| Compound | Symmetry | Case | Method | Remark | Result | measured |
|---|---|---|---|---|---|---|
| Ba3Ge6O9N4 | P3 | at 300 kelvin | r²SCAN | - | cubic force at classical thermal amplitudes (% of harmonic) 15; percent 4-phonon contribution to τ⁻¹ of heat-carrying phonons 10; tunnelling contribution as a percentage of thermal conductivity 21 | - |
| MgAgCl3 | R-3 | +4.5% biaxial strain in the (0001) plane, other dimensions held | r²SCAN+D3(BJ)-ATM | - | calculated minimum direct energy gap 3.742 eV | - |
| CaSnGe | Cmcm | tin-119 Mössbauer spectra | r²SCAN | - | isomeric shift of Sn referred to CaSnO3 or SnO2 2.54 mm/s; ΔE_Q(Sn) 0.19 mm/s; zz component of the Sn electric-field-gradient tensor in its principal axis system -2.22 ×10²¹ V/m²; asymmetry parameter of the electric field gradient at Sn 0.56 | - |
| Mg4RhPtSi2 | P-6m2 | - | r²SCAN | - | Rh 4d partial density of states at the Fermi level per eV per Rh atom 0.21; Pt 5d partial density of states at the Fermi level per eV per Pt atom 0.12; Si 3p partial density of states at the Fermi level per eV per Si atom 0.28 | - |
| Y3Mg2Pd3 | P63/mcm | - | r²SCAN | - | ε_2^inter(3 eV) 9.4; ε_2^inter(5 eV) 5.4 | - |
| Fe3Co4Pt | P4/mmm | - | r²SCAN | - | enthalpy of formation -0.16 eV atom⁻¹ | - |
| Pu2Rh2In | P4/mbm | - | r²SCAN | - | incompressibility 104 GPa | - |
| YPtCuGa2 | P4/nmm | - | r²SCAN | - | average atomic basin volume of yttrium from Bader analysis 15.7 Å^3; average atomic basin volume of platinum from Bader analysis 25.9 Å^3; average atomic basin volume of copper from Bader analysis 16.3 Å^3; average atomic basin volume of gallium from Bader analysis 15.5 Å^3 | - |
| M'-LuTaO4 | P2/c | O vacancy, site 4g at 0.27 0.43 -0.0 | r²SCAN with HSE06 band edges | further charges may be stable | no-phonon line energy for hole trapping by the defect in charge state 0 3.75 eV; relaxation energy E_rel (hole capture, initial charge 0) 0.98 eV; average phonon energy for hole capture in charge state 0 52 meV; lower bound on the Huang–Rhys factor S for hole capture in charge state 0 18.9; classical barrier for nonradiative hole capture in charge state 0 1.95 eV; E_em (radiative h⁺ capture, initial charge 0) 2.77 eV | - |
| YRhBi | P-62m | - | r²SCAN | - | rigidity modulus 44.4 GPa; Young's modulus (Y) 117 GPa; transverse contraction ratio 0.31; ρ_calc 9.97 g/cm3; bulk modulus B 104 GPa; universal anisotropy 0.11 | - |
| hafnium-silicon-nitrogen-oxygen glass (18.2 at.% Hf, 18.2 at.% Si, 18.2 at.% N and 45.5 at.% O) | - | W_{Hf} center, site-to-site average | HSE06 | this method failed its lab check in oxides; a learned potential made the glass | (2+/1+) defect level above the top of the valence band 2.00 eV; (2+/1+) defect level below the bottom of the conduction band 2.39 eV; (1+/0) defect level above the top of the valence band 2.75 eV; (1+/0) defect level below the bottom of the conduction band 1.64 eV; (0/1-) defect level above the top of the valence band 3.65 eV; (0/1-) defect level below the bottom of the conduction band 0.73 eV | - |
| Ca2SnGeAs4 | I-4 | - | PET-MAD-S 1.6 (machine-learned potential) | - | lowest zone-center optical phonon frequency (negative if imaginary) 51.32 cm⁻¹ | - |
| Ca2Y2Zn3 | R-3m | - | r²SCAN | - | incompressibility 38 GPa | - |
| Nb2W2Mo3 | C2/m | (100) surface, film 9.9 angstroms in thickness | HSE06 | - | calculated energy gap 0.00 eV | - |
| amorphous Ni62Pd31P7 | - | - | r²SCAN | a learned potential made the glass | volumetric mass density 9.751 g/cm3; average CN 12.1; average bond distance 2.563 Å | - |
| CuUO4 | P21/c | - | r²SCAN and HSE06 | - | ε(0) 12.7 | - |
| CaAu6Al4 | P-6m2 | - | r²SCAN | - | ρ_calc 11.09 g/cm3; cohesive energy 3.85 eV atom⁻¹; total density of states (TDOS) at E_F 0.31 per eV per atom | - |
| Ni21B6Sb2 | Fm-3m | - | r²SCAN | - | energy span of the magnon dispersion 48 meV | - |
| TbNiIn | P-62m | - | r²SCAN | - | C11 125 GPa; C12 74.5 GPa; C13 86.2 GPa; C33 97.5 GPa; C44 53.1 GPa | - |
| Ca3C3Se | P-6m2 | p-type transport | r²SCAN+SOC | - | Seebeck coefficient (1e+18 cm⁻³ doping, 300 K) 486 μV/K; Seebeck coefficient (1e+19 cm⁻³ doping, 300 K) 294 μV/K; Seebeck coefficient (1e+20 cm⁻³ doping, 300 K) 138 μV/K; Seebeck coefficient (1e+21 cm⁻³ doping, 300 K) 39 μV/K | - |
| Pd3ZnO6 | Cmmm | -0.5% [010] uniaxial strain | HSE06 | - | unit-cell parameter a 7.106 Å; length of lattice vector b 9.836 Å; length of lattice vector c 3.094 Å; ρ_calc 7.382 g/cm3; nearest-neighbor distance averaged over all atoms 1.986 Å; minimum distance from O to its nearest neighbors 1.943 Å | - |
| LaCuOTe | P4/nmm | neutral Te vacancy, 32-atom cell | evGW@r²SCAN | - | calculated largest spacing between adjacent energy levels near the Fermi level 2.358 eV; calculated HOMO-LUMO gap 2.358 eV | undoped LaCuOTe (P4/nmm): band gap = 2.31 eV (293 K, optical absorption edge) |
| Li2Ni3GaO8 | C2/m | - | r²SCAN+U | - | enthalpy of formation -1.44 eV atom⁻¹ | - |
| Na2Li2SnO4 | C2/m | - | PBEsol | - | Debye temperature from elastic constants 486.2 K | - |